Formula	Space group	Case	measured	Theory	Calculated band gap [eV]
NO2Cl	P21	-	-	HSE06 hybrid DFT	4.75
CsKPtP2	No. 63	-	-	HSE06 hybrid DFT	1.49
ZnGa2GeO6	No. 146	-	-	HSE06 hybrid DFT	4.15
3C-silicon carbide	No. 216	+4.5% biaxial strain in the (110) plane, other dimensions held	unstrained SiC (3C, F-43m): band gap 2.36 eV (300 K)	HSE06@PBE	2.04
CdSeS	No. 198	-	-	r2SCAN meta-GGA	1.27
ZrTiSi4	Amm2	-	-	r2SCAN meta-GGA	0.00
SnTe2	I4/mcm	-	-	r²SCAN+rVV10	0.00
ordered GaTe0.5S0.5	No. 69	at 3 GPa	-	HSE06 hybrid DFT	0.00
LiMgH3	No. 161	-	-	QSGW	7.70
FeAu3Cl6	P312	-	-	r²SCAN+U+rVV10	0.65
half-Heusler lithium zinc arsenide	-	at 8 GPa	LiZnAs (F-43m) at ambient pressure: band gap 1.51 eV	GW (G₀W₀@PBE)	1.33
Hf2Br6Cl	No. 12	-	-	HSE06 hybrid DFT	1.27
Ga3Sn	-	(010) slab, about 8 Å thick (on the ordered crystal's own axes), with Zn for the outermost Sn	-	DFT (PBEsol)	0.00
Al5InAs5P	No. 8	-	-	HSE06 hybrid DFT	2.15
NbWC	No. 31	on the lattice of VWC	-	PW91	0.00
KCuTi2S4	No. 166	no spin	-	r2SCAN meta-GGA	0.00
ordered W0.75Mo0.25S2	-	two-dimensional crystal	-	DFT (PBEsol)	1.84
BiSbSe2S	No. 160	-	-	r²SCAN+rVV10	0.34
arsenolite (tetraarsenic hexoxide)	-	-	band gap 4.0 eV (senarmontite type)	DD-r²SCANH with spin-orbit coupling	6.86
RbGaH2	No. 63	-	-	HSE06 hybrid DFT	1.60
barium magnesium tantalate	No. 164	-	-	DD-r²SCANH with spin-orbit coupling	5.77
KNa2CuO2	I4mm	at 12 GPa	-	HSE06 hybrid DFT	3.50
LaLuO3	P-6m2	-	LaLuO3 (Pnma): optical gap 5.6 eV (at an unstated temperature, on a single crystal)	HSE03	2.92
PbTi(AsO4)2	No. 12	-	-	HSE06 hybrid DFT	3.79